[HISS+SOC] AgAuAlGaSe₄ [No. 82]: calculated band gap = 1.7 eV
[MVS] SrHOF [No. 186], strained +1.5% in shear between [11̄00] and [112̄0] (remark: doubtful): hole mass (harmonic mean over directions) = 7.830 m_e
[r2SCAN+rVV10] amorphous Si48Se32Te20 (remark: a learned potential made the glass): density = 3.551 g/cm³, Young's modulus = 25.618 GPa, mean coordination = 2.957, mean bond length = 2.382 Å, formation energy = -0.136 eV/atom
[vdW-DF-C09] BaTiP₂ [No. 166], same cell size and shape as BaZrP₂: lowest optical phonon at the zone centre (negative if imaginary) = 94.77 cm⁻¹
[PBEsol] SrSbO₃ [No. 12]: mean electron effective mass = 0.34 electron masses
[r2SCAN with spin–orbit coupling] PbZr₃O₄F₆ [No. 225], negative charge carriers (e⁻): Seebeck coefficient at 900 K (doping 1e+18 per cm³) = -738 μV/K, Seebeck coefficient at 900 K (doping 1e+19 per cm³) = -540 μV/K, Seebeck coefficient at 900 K (doping 1e+20 per cm³) = -341 μV/K, Seebeck coefficient at 900 K (doping 1e+21 per cm³) = -136 μV/K
[r2SCAN] HoMoB₄ [No. 55], evaluated at temperature T = 300 K: lattice thermal conductivity = 32 W/(m K), isotopically pure lattice thermal conductivity = 34 W/(m K), lattice thermal conductivity in 100 nm grains = 10 W/(m K), lattice thermal diffusivity = 12 mm²/s, isochoric heat capacity = 2.59 MJ/(m³ K), heat capacity weighted anharmonic linewidth percent of frequency = 0.38
[r2SCAN+rVV10] Na2YPaTe4 [P2/m]: states at the Fermi level = 0.25 per eV per atom
[DD-RSH-CAM] ordered CdTe₀.₂₅Se₀.₇₅ [No. 25], F replacing Te (remark: further charges may be stable): transition level above valence band (+1/-1) = 1.68 eV, transition level below conduction band (+1/-1) = 0.02 eV
[r2SCAN+rVV10 and r2SCAN] Ba₂ScGaS₅ [No. 36]: largest longitudinal e = 0.12 C/m², largest longitudinal d = 6.1 pC/N, largest shear d = 10.7 pC/N, size of hydrostatic d = 1.7 pC/N, largest longitudinal g = 55.6 mV m/N, largest thickness coupling k2 = 0.2 %
[r2SCAN+rVV10] rock-salt EuTe [No. 225] (remark: without LO-TO splitting): highest zone-center phonon frequency = 116 cm⁻¹ [measured: EuTe (Fm-3m): highest zone-centre phonon 109.5 cm⁻¹ (film, 5 K, far-infrared transmission)]
[r2SCAN] Y₃RhSn₃ [No. 12]: mean Bader charge (Y) = 1.60 e, mean Bader charge (Rh) = -1.43 e, mean Bader charge (Sn) = -1.12 e